DFT results

| Crystal | Symmetry | Case | measured | Theory | Remark | Result |
|---|---|---|---|---|---|---|
| LaEu$_3$Pd$_4$ | Im$\bar{3}$m | - | - | r²SCAN, at 300 K with vibrations | - | equilibrium volume at 300 K (r2SCAN + phonons) 24.02 Å³ per atom |
| SrCd2In | I4/mcm | wavelength: 532, thickness: 10 | - | DFT-r2SCAN | - | minimum plasma frequency over polarization directions 5.11 eV; E$_p$,mid/E$_p$,max of the three principal plasma energies 0.81; reflectivity at 532 nm 75 %; quasi-static Q$_{LSPR}$ (−ε$_1$/ε$_2$) at 532 nm 1.42; lightness L* 90; CIE a* 1 |
| TiGe | P6$_3$/mmc | - | - | DFT-PBE | - | near-Fermi-level density of states (DOS, window half-width ≈ 0.2 eV) 0.297 states/eV per atom |
| villiaumite (sodium fluoride) | - | at 4.5 gigapascals | - | DFT-PBE | - | hole effective mass (harmonic mean over directions) 2.278 m_0 |
| HfMoSi | P3m1 | - | - | PET-MAD-S 1.6 (machine-learned potential) | without LO-TO splitting | highest Γ-point phonon frequency 422 cm⁻¹ |
| CaF2-type cobalt disilicide | - | [001] axis strained uniaxially by +1.5% | - | GFN1-xTB (tight binding) | - | lowest ω$_{opt}$(Γ) (< 0 if imaginary) 287.9 cm⁻¹ |
| La$_2$ScMgSb$_2$ | P$\bar{4}$m2 | - | - | r²SCAN+rVV10 | - | total magnetic moment per atom 0.03 μB/atom |
| CaScNb$_2$N$_4$ | P$\bar{3}$m1 | - | - | DFT-r2SCAN | - | total magnetic moment per atom 0.00 μB/atom |
| cubic ReO3 | Pm-3m | -2.4% biaxial strain in the (001) plane | - | DFT-PBEsol | doubtful | near-Fermi-level density of states (DOS, window half-width ≈ 0.2 eV) 0.203 states/eV per atom |
| NbReO$_6$ | R3 | - | - | r²SCAN+U | - | heat of formation -2.29 eV per atom |
| zinc telluride (ZnTe) | - | +3% strain along the [111] axis, no transverse cell relaxation | unstrained ZnTe (F-43m): hole mass 0.68 m_e | DFT-PBE | - | hole effective mass (harmonic mean over directions) 0.189 m_0 |
| KAsS$_2$ | R$\bar{3}$m | - | - | DFT-PBE | - | calculated direct band gap 1.732 eV |
| Pb2SSe | C2/m | +3% biaxial strain in the (001) plane, other dimensions held | unstrained PbS0.5Se0.5 (alloy, Fm-3m): band gap 0.33 eV (300 K) | DFT-PBEsol | - | calculated direct band gap 0.376 eV |
| SrIrN | P4$_2$/mmc | - | - | r²SCAN+D3 | - | total magnetic moment per atom 0.00 μB/atom |
| Ca$_2$Rh$_3$O$_8$ | R$\bar{3}$m | - | - | DFT-r2SCAN | - | heat of formation -1.66 eV per atom |
| TaVMoC$_2$ | R3m | - | - | DFT-PBEsol | - | elastic stiffness constant C$_{33}$ 464.9 GPa; elastic stiffness constant C$_{44}$ 144.2 GPa; direction-averaged Drude plasma frequency 5.548 eV; unscreened plasma energy in the basal plane 5.234 eV; free-carrier plasma energy in the c direction 6.127 eV; ρ$_{0λ}$ averaged over transport directions 7.952 10⁻¹⁶ Ω m² |
| aluminum arsenate (AlAsO$_4$) | I4$_1$md | compare: structure | AlAsO4 (P3121): volume 13.68 Å³/atom (diffraction), formation enthalpy -1431.1 kJ/mol (298.15 K) | DFT (LDA) | - | LDA equilibrium volume 8.80 Å³ per atom; LDA-calculated formation enthalpy ΔH$_f$ at 0 K -2.343 eV per atom |
| Ru$_2$CuAl$_3$ | P4/mmm | - | - | DFT (LDA) | - | total magnetic moment per atom 0.00 μB/atom |
| FrSrSb | P4/nmm | - | - | r²SCAN+rVV10 | - | volumetric mass density 4.99 g/cm3; formation energy with respect to competing phases -58 meV/atom |
| K4BeP2 | R-3m | - | - | DFT-PBE | - | heat of formation -0.40 eV per atom |
| TiCu | Pmma | - | TiCu (P4/nmm): formation enthalpy -22.2 kJ/mol (powder, calorimetry) | DFT-PBEsol | - | heat of formation -0.09 eV per atom |
| L10 TiGa | - | - | - | DFT-r2SCAN | - | heat of formation -0.53 eV per atom |
| ordered Ga$_{0.5}$Al$_{0.5}$N | P3m1 | (0001) biaxial strain, ε = +3% | - | PET-OMAD-S (machine-learned potential) | - | cell volume per atom 11.4 Å³ per atom |
| NiRu$_3$Rh$_2$ | P$\bar{6}$2m | - | - | DFT-PBEsol | - | volumetric mass density 12.12 g/cm3; density of states at the Fermi level 1.34 per eV per atom |
| Ba$_2$InS$_3$Br | Ama2 | - | - | r²SCAN+rVV10 | - | cell volume per atom 31.2 Å³ per atom |
| GdCu$_2$I$_5$ | I4/m | - | - | DFT-r2SCAN | - | total magnetic moment per atom 0.00 μB/atom |
| TaTi$_3$Si$_4$ | Pmmm | - | - | DFT-PBE | - | cell volume per atom 15.0 Å³ per atom |
| Li$_3$CuBe$_2$Se$_4$ | I$\bar{4}$2m | - | - | r²SCANh | - | total magnetic moment per atom 0.00 μB/atom |
| Ga$_2$AlPAs$_2$ | I$\bar{4}$m2 | - | - | DFT-PBE | - | heat of formation -0.41 eV per atom |
| ilmenite-type magnesium metasilicate | - | - | MgSiO3 (enstatite, Pbca): band gap 8.8 eV (300 K, normal-incidence specular reflectance) | DFT-r2SCAN | - | calculated electronic band gap 7.10 eV |
| rubidium indium molybdate (RbInMo$_2$O$_8$) | P$\bar{3}$ | - | - | r²SCAN+rVV10 | - | volumetric mass density 4.19 g/cm3; formation energy with respect to competing phases 18 meV/atom; cohesive energy per atom 5.34 eV per atom |
| Mo$_9$P | Amm2 | - | - | DFT-PBE | - | volumetric mass density 9.54 g/cm3; formation energy with respect to competing phases 60 meV/atom; cohesive energy per atom 6.11 eV per atom; density of states at the Fermi level 0.65 per eV per atom |